PBEsol run on CrMo4Nb [Cmmm] finished: volume = 15.0 Å³ per atom
r2SCAN run on CHf2N3Nb2 [P2/m] finished: volume = 11.3 Å³ per atom
r2SCAN run on Al2HfTi2Zn2 [Cm], Cm order with 70% unlike pairs finished: volume = 16.2 Å³ per atom
r2SCAN run on ordered In0.25Al0.75Sb [Pmm2] finished: volume = 30.8 Å³ per atom
GAM run on CCo6In2N [Fm-3m] finished: volume = 11.5 Å³ per atom
vdW-DF3-opt2 run on PtRhSi2Sr2 [P-4m2] finished: volume = 23.2 Å³ per atom
HISS run on CrNb5 [Cmmm], at 5 GPa finished: volume = 16.5 Å³ per atom
r2SCAN run on Pd(HF2)F4 [C2/m] finished: volume = 12.5 Å³ per atom
r2SCAN run on EuO6ReSr2 [P21/c] finished: volume = 14.3 Å³ per atom
r2SCAN run on Pd2Se4U [I41/a] finished: volume = 22.5 Å³ per atom
r2SCAN run on KIrS2 [R-3m] finished: volume = 20.0 Å³ per atom
r2SCAN run on SnS2 [Pna21] finished: volume = 28.5 Å³ per atom
r2SCAN run on Ca2MgPd3 [R-3m] finished: volume = 19.7 Å³ per atom
r2SCAN+rVV10+SOC run on cubic barium calcium tungstate finished: volume = 14.7 Å³ per atom; vs expt.: Ba2CaWO6 (I4/m): volume 14.81 Å³/atom (diffraction)
r2SCAN+rVV10 run on LaSeSrTe [R3m] finished: volume = 31.9 Å³ per atom
r2SCAN run on Ge3VW4 [I4/mcm], -1.5% biaxial strain in the (001) plane finished: volume = 14.5 Å³ per atom